Mg8CoPd40Sb7 (I4/mmm) by r2SCAN (remark: the magnetic order is undecided) -> magnetic moment per atom 0.1 μB per atom
TiSn2O4 (Pbam) by r2SCAN+rVV10 -> magnetic moment per atom 0.0 μB per atom
TlFeMo2O8 (P-3m1) by PBE+U -> magnetic moment per atom 0.4 μB per atom
ZnNiVO4 (C2221) by r2SCAN+U -> magnetic moment per atom 0.0 μB per atom
Fe2MnSi (F-43m) by r2SCAN -> magnetic moment per atom 2.0 μB per atom [experimental value: Fe2MnSi (Fm-3m): saturation moment per atom = 0.4625 μB (2 K, spontaneous magnetization)]
FeVO3 (Pna21) by r2SCAN+U -> magnetic moment per atom 0.0 μB per atom [experimental value: FeVO3 (phase not stated): saturation moment per atom = 0.03 μB (4.2 K, at 11 kG, weak net moment, vibrating coil magnetometer)]
Ti6Ge2C (P-3m1) by r2SCAN -> magnetic moment per atom 0.0 μB per atom
MgSi12C12 (P-6m2) by r2SCAN -> magnetic moment per atom 0.0 μB per atom
MgV2O5 (Cmcm), +3.38% shear strain between [001] and [100] by HLE17 -> magnetic moment per atom 0.2 μB per atom
Ti4VPd3 (P4/mmm) by r2SCAN -> magnetic moment per atom 0.0 μB per atom
Fe3B2 (P4/mbm), P = 6 GPa by LDA -> magnetic moment per atom 0.9 μB per atom
C16H28CuN2O2 (C2/c) by Hartree-Fock -> magnetic moment per atom 0.0 μB per atom